DFT results

magnesium polonide in P63mc; r2SCAN meta-GGA; total magnetic moment per atom: 0.0 μ_B/atom
potassium lithium titanium sulfide KLi3TiS4 in P-43m; HSEsol; total magnetic moment per atom: 0.0 μ_B/atom
Nb-Mn-Ir compound NbMn3Ir5 in R3; r2SCAN meta-GGA; total magnetic moment per atom: 0.0 μ_B/atom
lithium manganese iodide Li2MnI5 in Cm; r²SCAN+U+rVV10; total magnetic moment per atom: 0.0 μ_B/atom
rubidium thallium plutonium bromide Rb3Tl3PuBr8 in R-3m; r²SCAN+U; total magnetic moment per atom: 0.4 μ_B/atom
In2V2Te5 in P63/mmc; r²SCAN+rVV10; total magnetic moment per atom: 0.0 μ_B/atom
Cs2KU2O7 in Cmcm; r²SCAN+U; total magnetic moment per atom: 0.1 μ_B/atom
ilmenite NiTiO3 in R-3, +2% uniaxial strain along [0001]; r²SCANh; total magnetic moment per atom: 0.4 μ_B/atom [experiment: unstrained NiTiO3 (R-3): saturation moment per atom = 0.446 μB (in a saturating field, 1.5 K, pulsed-field magnetisation)]
Hf5Ge3Si in P63/mcm; r2SCAN meta-GGA; total magnetic moment per atom: 0.0 μ_B/atom
F1 Ni2 O4 V1 in C2/c; r²SCAN+U; total magnetic moment per atom: 0.0 μ_B/atom
Bi2GeS5 in P21/c; r²SCAN+rVV10; total magnetic moment per atom: 0.0 μ_B/atom
SrMoNiP2 in I-4m2, (100) surface, 3.9 Å film; TM; total magnetic moment per atom: 0.4 μ_B/atom
La3 Li1 O12 Sb2 Sr1 Zn1 in P21; r2SCAN meta-GGA; total magnetic moment per atom: 0.0 μ_B/atom
Mn-Pd-Ga compound MnPd2Ga in Fm-3m; DFT (PBEsol); total magnetic moment per atom: 1.0 μ_B/atom
potassium copper chromium telluride K2Cu2CrTe4 in C2/m; r²SCAN+rVV10; total magnetic moment per atom: 0.0 μ_B/atom
silver nickel cobalt oxide AgNiCoO4 in P21; r2SCAN meta-GGA; total magnetic moment per atom: 0.0 μ_B/atom
NaTe2 in Pnnm; r²SCAN+rVV10; total magnetic moment per atom: 0.0 μ_B/atom
As1 Ca2 Cu1 Ge1 Sn1 in R3m; r2SCAN meta-GGA; total magnetic moment per atom: 0.0 μ_B/atom
Sc-Zr-Au compound Sc3ZrAu4 in Im-3m; r2SCAN meta-GGA; total magnetic moment per atom: 0.0 μ_B/atom
MnNbOF5·4H2O in P21; r²SCAN+U+rVV10; total magnetic moment per atom: 0.0 μ_B/atom
MnGeO4 in Cmmm; r²SCAN+U; total magnetic moment per atom: 0.0 μ_B/atom
ordered Mg0.625Hg0.375 in P63/mcm; r2SCAN meta-GGA; total magnetic moment per atom: 0.0 μ_B/atom
lanthanum chromium oxide La2CrO6 in C2/c; r2SCAN meta-GGA; total magnetic moment per atom: 0.0 μ_B/atom
yttrium scandium fluoride YScF6 in Pmn21; r2SCAN meta-GGA; total magnetic moment per atom: 0.0 μ_B/atom
LiAm2Br6 in C2/m; r²SCAN+rVV10; total magnetic moment per atom: 1.4 μ_B/atom
Ce-Pd-Ga compound CePdGa3 in Cmcm; r2SCAN meta-GGA; total magnetic moment per atom: 0.0 μ_B/atom
Cs-Zn-In-Bi compound Cs3Zn2InBi3 in Pmmn; r²SCAN+rVV10; total magnetic moment per atom: 0.0 μ_B/atom
B1 C1 Mo1 in Cmcm; r2SCAN meta-GGA; total magnetic moment per atom: 0.0 μ_B/atom
Np2Se5 in P42/nmc; r2SCAN meta-GGA; total magnetic moment per atom: 1.0 μ_B/atom
double perovskite Ca2NiWO6; vdW-DF-cx; total magnetic moment per atom: 0.2 μ_B/atom
Cr-Mn-Al compound Cr2MnAl in Immm; r2SCAN meta-GGA; total magnetic moment per atom: 0.0 μ_B/atom
thallium barium hafnium telluride Tl2BaHfTe4 in I-42m; HSEsol; total magnetic moment per atom: 0.0 μ_B/atom